According to HSE06, As-site C in ordered BeSiAs1.5P0.5 (space group No. 5) (4c site (0.25, 0.26, 0.77)) has an ε(-/0) − E_v of 0.05 eV and an E_c − ε(-/0) of 1.56 eV.

According to r2SCAN+rVV10, Bi4I (space group No. 12) has a smallest bismuth–bismuth separation d_min of 3.02 Å and a nearest-neighbour Bi–I distance of 3.09 Å.

According to PET-OMat-S (machine-learned potential), VMoSi (space group No. 62) has a lowest ω_opt(Γ) (< 0 if imaginary) of 114.2 1/cm.

At the r2SCAN+rVV10 with HSE06 band edges level, the tetragonal LaSF(001)/cubic GaP(110) heterojunction shows a ΔE_v (LaSF relative to GaP) of -1.68 eV and a ΔE_c (LaSF relative to GaP) of -1.54 eV.

According to r²SCAN, Sc2MgIn (space group Cmcm) has a Sc 3d PDOS at E_F (states/eV/Sc atom) of 0.95, an In 5s PDOS at E_F (states/eV/In atom) of 0.005 and an In 5p PDOS at E_F (states/eV/In atom) of 0.16.

At the r2SCAN shifted to the HSE06 gap+SOC level, FrNa2F3 (space group No. 139) shows a photon energy hν at the 1 per micron onset of direct absorption of 7.39 eV, a theoretical excess of the optical onset over the energy gap of 0.33 eV, a photon energy hν at the 10 per micron onset of direct absorption of 8.25 eV, a direct-transition absorption coefficient α(589 nm) of 0.00 per μm and an ideal solar conversion efficiency of a 0.5 micron thick PV cell without phonon-assisted absorption of 0.0 %.

According to HSE06, the (11-20) surface of UPt (space group R-3m) (8.5 Å film) has an electronic density of states near the Fermi level (within about 0.2 eV) of 0.619 states/eV per atom, a spin polarization ratio near the Fermi energy of -11.41 % and a maximum local spin moment of 2.292 μB.

According to r²SCAN, Pd8AuAs2 (space group No. 12) has a R(450 nm) of 53 %, a R(550 nm) of 55 %, a R(633 nm) of 57 % and a R(650 nm) of 58 %.

At the r²SCAN level, LiCuIn2Se4 (space group No. 82) shows a formation energy per atom of -0.8 eV per atom.

At the r2SCAN+U level, Ca3Co3Fe2O12 (space group No. 142) shows an incompressibility of 140 GPa.

According to SevenNet-0 (machine-learned potential), Na2HgSnSe4 (space group No. 82) has a Hill-averaged shear modulus G_H of 6.33 GPa, an isotropic Young's modulus in the Voigt–Reuss–Hill (VRH) scheme of 17.50 GPa, a C11 of 36.96 GPa, a C12 of 21.96 GPa, a C13 of 22.07 GPa and a C33 of 24.20 GPa.

At the r2SCAN+U level, Ca2MnTaO6 (space group No. 14) shows a ΔE_hull of 6 meV/atom, a crystal density of 5.86 g/cc and a formation enthalpy with spin-orbit coupling of -3.086 eV per atom. As measured, CaMn0.5Ta0.5O3 (alloy, orthorhombic perovskite, Pnma) has a density of 5.811 g/cm³ (X-ray density).

At the r²SCAN level, gunningite (ZnSO4·H2O) shows a volume of 10 Å³ per atom. When ZnSO4·H2O (C2/c) is measured, the volume is 9.83 Å³/atom (diffraction).

At the r2SCAN+rVV10 level, a film of cubic ZnS(110) on rhombohedral Ga2O3(01-12) shows a work of separation per unit area of 0.544 J/m2, a shortest film–substrate distance of 2.00 Å and an interfacial dipole of 0.606 eV.

At the r2SCAN+rVV10 level, C13H9N2O3ReS (space group No. 2) shows a ΔE_hull of 221 meV/atom, a cohesion energy of 5.41 eV per atom, a crystal density of 2.31 g/cc and a formation enthalpy with spin-orbit coupling of -0.214 eV per atom.

At the r²SCAN level, BiCd2AlO6 (space group No. 14) shows a theoretical bandgap of 1.1 eV.

According to r2SCAN+rVV10, (C6H4S4)(C6O2I4) (space group No. 2) has a formation energy per atom of 0.1 eV per atom.

According to r²SCAN, Ta4SiSb2 (space group No. 140) has a plasma frequency of 3.21 eV, an RMS Fermi velocity of 3.53 ×10⁵ m/s, a ρ·λ of 18.4 ×10⁻¹⁶ Ω m², a plasma frequency along the direction where it is lowest of 2.58 eV, a largest principal plasma frequency of 4.20 eV and an electrical resistivity times electron mean free path (ρ·λ) for transport along the best axis of 12.1 ×10⁻¹⁶ Ω m².

According to r²SCAN, Li4RuSbO6 (space group No. 5) has a mean atoms-in-molecules (AIM) basin volume for Li of 3.0 Å3, a mean atoms-in-molecules (AIM) basin volume for Ru of 11.9 Å3, a mean atoms-in-molecules (AIM) basin volume for Sb of 8.9 Å3 and a mean atoms-in-molecules (AIM) basin volume for O of 13.4 Å3.

According to HSE06+SOC, n-type conduction in Ca2P2Se6 (space group No. 14) has a thermopower at room temperature for a doping level of 1e+18 cm⁻³ of -617 μV/K, a thermopower at room temperature for a doping level of 1e+19 cm⁻³ of -420 μV/K, a thermopower at room temperature for a doping level of 1e+20 cm⁻³ of -230 μV/K and a thermopower at room temperature for a doping level of 1e+21 cm⁻³ of -87 μV/K.

At the r²SCAN level, Sc4AlN2S (space group No. 187) shows a formation energy per atom of -1.7 eV per atom.

At the r2SCAN+rVV10 level, Pb(001) bonded to N-terminated Ta2N(0001) shows an interface separation energy of 0.74 J/m2, an interfacial work of adhesion (bounded above by 2γ of the metal) of 0.74 J/m2 and an equilibrium interfacial distance d_0 of 2.16 Å.

According to r²SCAN, Y2RuCu3Ga4 (space group No. 115) has a plasma frequency of 4.04 eV, an RMS Fermi velocity of 5.28 ×10⁵ m/s, a ρ·λ of 17.0 ×10⁻¹⁶ Ω m², a plasma frequency along the direction where it is lowest of 2.22 eV, a largest principal plasma frequency of 4.69 eV and an electrical resistivity times electron mean free path (ρ·λ) for transport along the best axis of 12.8 ×10⁻¹⁶ Ω m².

According to r2SCAN+rVV10, the (110) surface of Sr4BiSbO (space group I4mm) (ending in half a plane of Sr over Sr2BiSbO) has a theoretical electronic band gap of the surface of 1.16 eV.

According to r²SCAN, Sr2CaPd4Zn3 (space group No. 115) has a plasma frequency of 3.79 eV, an RMS Fermi velocity of 5.13 ×10⁵ m/s, a ρ·λ of 21.2 ×10⁻¹⁶ Ω m², a plasma frequency along the direction where it is lowest of 3.67 eV, a largest principal plasma frequency of 4.01 eV and an electrical resistivity times electron mean free path (ρ·λ) for transport along the best axis of 17.9 ×10⁻¹⁶ Ω m².

According to r²SCAN, Cu2MnGe (space group P4/mmm) has a total magnetic moment per atom of 0.0 Bohr magnetons per atom. In the lab, Cu2MnGe (tetragonal) shows a saturation moment per atom of 0.71 μB (printed as average moment per Mn atom).

According to r²SCAN, a neutral C vacancy in TaV2C (space group Cmcm) has a net moment change per monovacancy (ΔM_vac) of 0.00 μB.

At the r²SCAN level, Sr2CuTaS5 (space group No. 36) shows an electric field gradient V_zz at Cu of -4.37 ×10²¹ V/m², a quadrupole asymmetry parameter for copper of 0.73, a Cu quadrupolar coupling magnitude of 23.2 MHz, a highest NQR transition frequency for Cu of 12.6 MHz, an electric field gradient V_zz at Ta of -33.6 ×10²¹ V/m² and a quadrupole asymmetry parameter for tantalum of 0.07.

At the revPBE level, α-quartz-type GaAsO4 shows an a of 5.200 Å and a lattice constant c of 11.755 Å. Experiment gives it a = 4.997, c = 11.386 Å (experimental value quoted from Cambon et al.).

At the r2SCAN+SOC level, p-type carriers in CdAl4As4S (space group No. 160) shows a highest power factor normalised by the relaxation time at room temperature of 3.7 ×10¹⁰ W/(m K² s) and a highest power factor normalised by the relaxation time at 900 K of 30 ×10¹⁰ W/(m K² s).

According to r²SCAN, Sr3P4O13 (space group No. 2) has a m_e* (12° from [001]) of 0.48 m₀, an electron effective mass at 14° from the normal to the ac plane of 0.48 m₀ and an electron mass 14° off the a-axis of 0.53 m₀.

According to HSE06, Cs3TlPu2Cl9 (space group C2/m) has a theoretical band gap in one spin channel of 5.06 eV.